Calculations on MgGe2O5 [P-1] (at 600 K) with r2SCAN yield a lattice thermal conductivity (a) of 4.5 W/(m K), a lattice thermal conductivity (b) of 4.5 W/(m K) and a lattice thermal conductivity (c) of 4.1 W/(m K).
With PBEsol+SOC, we obtain for tetragonal GeO₄V [#82] a theoretical band gap of 0.00 eV.
With r²SCAN+rVV10, we obtain for orthorhombic Ac₂Br₃N [#72] a nearest neighbours (Ac–N) of 2.46 Å and a nearest neighbours (Ac–Br) of 3.14 Å.
With PBEsol, we obtain for trigonal BaIn₄O₈Sr [#162] (remark: doubtful) a hole mass (harmonic mean over directions) of 3.028 m_e.
Calculations on a K-site vacancy (VK) in triclinic KLi₄NbO₅ [#2] with r²SCAN with HSE06 band edges (remark: further charges may be stable) yield a transition level above valence band (0/-1) of 1.20 eV and a transition level below conduction band (0/-1) of 4.40 eV.
With r2SCAN, we obtain for orthorhombic O₃SrTa [#62] a states at the Fermi level per eV per atom of its element (Sr 4d) of 0.068, a states at the Fermi level per eV per atom of its element (Ta 5d) of 0.95 and a states at the Fermi level per eV per atom of its element (O 2p) of 0.050.
With r²SCAN with HSE06 band edges, we obtain for a native Cs interstitial (Csᵢ) in rhombohedral CsH₃Mg [#166] (in equilibrium with the competing phases the host would decompose into) (remark: further charges may be stable) a formation energy with Fermi level at valence band top (charge +1) of 0.24 eV.
Calculations on monoclinic Ba₂Cl₂HgO₂ [#12] (with the lattice vectors of Sr₂HgO₂Cl₂) with PBEsol yield a lowest optical phonon at the zone centre (negative if imaginary) of 74.76 cm⁻¹, a mean electronic relative permittivity of 3.995 and a long-wavelength refractive index (mean over directions) of 1.999.
With r²SCAN shifted to the HSE06 gap, we obtain for trigonal AlO₆OsPb [#149] a theoretical onset above band gap of 0.27 eV, an onset of direct absorption at 10 per μm of 1.11 eV, a direct absorption at 589 nm of 42 per μm and an efficiency of an ideal solar cell 0.5 μm thick by direct absorption of 16.2 %.
Calculations on triclinic FeMg₂O₆Te [#1] (temperature: 600 K) with r²SCAN+U yield a lattice thermal conductivity of 3.8 W/(m K), an isotopically pure lattice thermal conductivity of 3.8 W/(m K), a lattice thermal conductivity in 100 nm grains of 3.1 W/(m K), a lattice thermal diffusivity of 1.1 mm²/s, an isochoric heat capacity of 3.52 MJ/(m³ K) and a heat capacity weighted anharmonic linewidth percent of frequency of 3.3.
With SevenNet-l3i5 (machine-learned potential), we obtain for rhombohedral Al₄NiRh₂ [#166] ((0001)-plane biaxial strain: -3%) a volume of 14.2 Å³/atom.
With PET-OMat-S (machine-learned potential), we obtain for C15b LuMgNi₄ a bulk modulus of 132 GPa.
With r²SCAN shifted to the HSE06 gap, we obtain for monoclinic GeLi₂S₄Zr [#10] a theoretical onset above band gap of 1.20 eV, an onset of direct absorption at 10 per μm of 2.16 eV, a direct absorption at 589 nm of 8.5 per μm and an efficiency of an ideal solar cell 0.5 μm thick by direct absorption of 5.9 %.
Calculations on triclinic O₁₄STe₄Tm₂ [#2] with r2SCAN yield a hole mass (at 20° from [1−11]) of 3.7 m_e, a hole mass (at 24° from [11−1]) of 6.2 m_e and a hole mass (at 18° from [011]) of 12 m_e.
With r2SCAN, we obtain for monoclinic Li₂S₆UZr₂ [#12] a states at the Fermi level of 0.35 per eV per atom.
Calculations on monoclinic F₄HORbTe [#15] with r2SCAN yield a distance to the next valence band of 0.00 eV.
With r2SCAN, we obtain for orthorhombic Ag₅Al₄Ba₂Ga [#38] a formation energy of -0.32 eV/atom.
Calculations on tetragonal CuZnZr₂ [#123] (with the lattice vectors of Zr₂AuZn) with SevenNet-0 (machine-learned potential) yield a lowest optical phonon at the zone centre (negative if imaginary) of 60.82 cm⁻¹.
Calculations on orthorhombic Nb₂Pd₃ [#71] with LDA yield a density of states within about 0.2 eV of the Fermi level of 0.726 states/eV per atom.
With HSE06 + spin-orbit coupling, we obtain for holes in SrCrO4 [I41/a] a highest power factor over relaxation time (300 K) of 16 ×10¹⁰ W/(m K² s), a highest power factor over relaxation time (600 K) of 25 ×10¹⁰ W/(m K² s) and a highest power factor over relaxation time (900 K) of 28 ×10¹⁰ W/(m K² s).
With r²SCAN+rVV10, we obtain for monoclinic AsInTe₃ [#11] (temperature: 300 K) a lattice thermal conductivity of 1.1 W/(m K), an isotopically pure lattice thermal conductivity of 1.1 W/(m K), a lattice thermal conductivity in 100 nm grains of 0.86 W/(m K), a lattice thermal diffusivity of 0.82 mm²/s, an isochoric heat capacity of 1.35 MJ/(m³ K) and a heat capacity weighted anharmonic linewidth percent of frequency of 5.0.
With r2SCAN, we obtain for orthorhombic Ag₇Au₂In₂Sn [#44] a field gradient Vzz (In) of 9.83 ×10²¹ V/m², a field gradient's asymmetry (In) of 0.69, a quadrupole coupling size (In) of 184 MHz, a highest NQR line (In) of 29.4 MHz, a field gradient Vzz (Sn) of -3.29 ×10²¹ V/m² and a field gradient's asymmetry (Sn) of 0.58.
With r²SCAN+rVV10, we obtain for SnGeS2 [Pmc21] an elastic constant (C44) of 25.9 GPa, an elastic constant (C55) of 27.3 GPa and an elastic constant (C66) of 39.5 GPa.
With PBEsol, we obtain for CsNbO3 [R3m] (on the lattice of TlNbO3) (remark: without LO-TO splitting) a highest zone-center phonon frequency of 565 cm-1.
With r²SCAN+U, we obtain for monoclinic Ag₂FeMn₂O₁₂P₃ [#5] a mean electron effective mass of 26.00 m_e.
Calculations on negative charge carriers (e⁻) in tetragonal Cu₂O₄Zn [#141] with HSE06 + spin-orbit coupling yield a Seebeck coefficient at 900 K (doping 1e+18 per cm³) of -797 μV/K, a Seebeck coefficient at 900 K (doping 1e+19 per cm³) of -599 μV/K, a Seebeck coefficient at 900 K (doping 1e+20 per cm³) of -401 μV/K and a Seebeck coefficient at 900 K (doping 1e+21 per cm³) of -207 μV/K.
Calculations on the orthorhombic FeAl₆ (100)/half-Heusler YNiSb (110) interface with r²SCAN+rVV10 (remark: this method failed a lab check: work of separation) yield a work of separation of 2.48 J/m².
With r2SCAN, we obtain for LiOsO3 [R-3c] an elastic constant (C11) of 341 GPa, an elastic constant (C12) of 111 GPa, an elastic constant (C13) of 138 GPa, an elastic constant (C33) of 251 GPa, an elastic constant (C44) of 130 GPa and an elastic constant (C14) of -53.3 GPa.
With r2SCAN, we obtain for tetragonal Ir₅PSc [#123] a colour CIELAB (L*) of 77, a colour CIELAB (a*) of 0.00, a colour CIELAB (b*) of 0.00 and a colour CIELAB (C*) of 0.00.
With r2SCAN, we obtain for hexagonal OSr [#194] a volume of 16.9 Å³/atom. Experiment gives OSr (Fm-3m) a volume of 17.01 Å³/atom (diffraction).
With r2SCAN, we obtain for Ti2ZnAl [P4/mmm] a bulk modulus of 116 GPa.
With r²SCAN+rVV10, we obtain for monoclinic Br₈Ca₃Rb₂ [#12] an elastic constant (C44) of 5.8 GPa, an elastic constant (C55) of 7.8 GPa, an elastic constant (C66) of 1.1 GPa, an elastic constant (C15) of -1.4 GPa, an elastic constant (C25) of 0.7 GPa and an elastic constant (C35) of 1.3 GPa.